1. Na$_5$BaBr$_7$ in Cmcm, No. 63: r2SCAN+rVV10 theoretical E$_g$^dir 4.90 eV
2. CaFe2O4-type BaHo$_2$O$_4$: r²SCAN (remark: 4f levels left out) ΔE$_{hull}$ 0.0 meV per atom, density ρ 8.23 g/cm^3
3. sodium oxide (Na$_2$O) in Fm$\bar{3}$m, No. 225: PBE0 a 5.505 Å [observed: a = 5.55 Å (295 K)]
4. Ba2Mg15Al2 in R-3m: r²SCAN Ba 5p PDOS per atom integrated over occupied states 6.0, occupied Ba 5p band center relative to the Fermi level -13.74 eV, Al 3p PDOS per atom integrated over occupied states 3.3, occupied Al 3p band center relative to the Fermi level -2.30 eV
5. NaSnN in P6$_3$mc, No. 186: PET-OMat-S+D3(BJ) (machine-learned potential) volume per atom 17.3 Å³/atom [observed: volume 17.44 Å³/atom (220 K, diffraction)]
6. FrTl$_2$Cl$_3$ in I4/mmm, No. 139: r2SCAN+rVV10 electric field gradient V$_{zz}$ at Fr 12.2 ×10²¹ V/m², Fr-site field-gradient asymmetry parameter 0.00, electric field gradient V$_{zz}$ at Tl -8.44 ×10²¹ V/m², Tl-site field-gradient asymmetry parameter 0.00
7. La$_3$RhSn$_3$ in C2/m, No. 12: r²SCAN mean Bader basin volume V$_{Bader}$ of La 25.4 Å³, mean Bader basin volume V$_{Bader}$ of Rh 25.6 Å³, mean Bader basin volume V$_{Bader}$ of Sn 33.0 Å³
8. CeNiPb in Pnma: r2SCAN, from the Fermi surface mean free-carrier plasma frequency ω$_{pl}$ 1.85 eV
9. Ca$_3$AlN$_3$ in P2$_1$/c, No. 14, conduction electrons: HSE06 with spin–orbit coupling Seebeck coefficient α for a doping density of 1e+18/cm³ at 900 K -525 uV/K, Seebeck coefficient α for a doping density of 1e+19/cm³ at 900 K -330 uV/K, Seebeck coefficient α for a doping density of 1e+20/cm³ at 900 K -162 uV/K, Seebeck coefficient α for a doping density of 1e+21/cm³ at 900 K -96 uV/K
10. HfZr$_2$Fe$_9$ in R$\bar{3}$m, No. 166: r2SCAN with spin–orbit coupling spin magnetisation 1.24 T
11. Ba$_3$Ge$_2$P$_4$ in P2$_1$/c, No. 14: a learned potential, harmonic, on a structure that the potential relaxed and DFT didn't frequency of the softest zone-centre optic mode with a machine-learning interatomic potential (negative when imaginary) 38 1/cm, maximum phonon frequency at Γ from a machine-learned interatomic potential (no NAC) 338 1/cm, MLIP-predicted frequency of the softest cell-doubling mode (negative for an unstable mode) 20 1/cm, frequency of the most unstable phonon mode with a machine-learned interatomic potential (negative, or 0 if all modes are stable) 0 1/cm, maximum phonon frequency (machine-learning potential) 362 1/cm, first moment of the normalised phonon DOS from a machine-learned potential 174 1/cm
12. PtTe(0001) grown on GaAs(111)B: r2SCAN+rVV10 minimum interfacial distance 2.67 Å, potential step due to the interface dipole -0.0530 eV
13. cerium fluorosulfide (CeSF) in P4/nmm, No. 129, at 600 kelvin: r²SCAN lattice thermal conductivity along the a axis within a single 100 nm grain 2.0 W m-1 K-1, κ$_L$ along b in a single 100 nm grain 2.0 W m-1 K-1, grain-interior phonon thermal conductivity parallel to c at 100 nm grain size 1.8 W m-1 K-1
14. AgHg$_2$InS$_4$ in I$\bar{4}$2m, No. 121: HSE06 with spin–orbit coupling intrinsic Seebeck coefficient along the a axis at 600 K -565 uV/K, intrinsic Seebeck coefficient along the a axis at 900 K -363 uV/K, Seebeck coefficient S$_c$ of the undoped material at 600 K -552 uV/K, Seebeck coefficient S$_c$ of the undoped material at 900 K -356 uV/K
15. Ba2ZnSc(BO3)3 in P-1, at 600 K: r²SCAN size of cubic forces relative to harmonic forces in per cent for classical thermal motion 20, % of heat-carrying phonon scattering from 4ph processes 16, coherences' conductivity κ$_C$ as a percentage of total lattice thermal conductivity 34
16. ordered Hf$_{0.875}$Zr$_{0.125}$O$_2$ in P1, No. 1, hafnium-site aluminum (AlHf), on the 1a site, fractional coordinates 0.53, 0.03, 0.56: r2SCAN with HSE06 band edges zero-phonon line for electron capture in charge state 0 4.88 eV, Franck-Condon shift d$_{FC}$ for capture of an electron by a center of charge 0 1.25 eV, mean phonon energy ħω for electron capture at q = 0 54 meV, lower limit of the Huang-Rhys parameter for electron capture at q = 0 23.1, free-to-bound emission peak (radiative electron capture, initial q = 0) 3.63 eV